Laboratory data

## K2MoH6C4O11 (P21, Z = 2, 296 K, diffraction)
Lab-measured results
cell volume V: 583.2 Å³, or 12.15 Å³ per atom

## Pr4CoMg (F-43m, 96 atoms per cell, X-ray diffraction)
Lab-measured results
cell volume V: 2741 Å³, or 28.55 Å³ per atom

## ZnAl2S4 (α, spinel, Fd-3m, 56 atoms per cell, single crystal)
Lab-measured results
cell volume V: 1003 Å³, or 17.91 Å³ per atom

## MnSe (Fm-3m, 8 atoms per cell, diffraction)
Lab-measured results
cell volume V: 165.3 Å³, or 20.66 Å³ per atom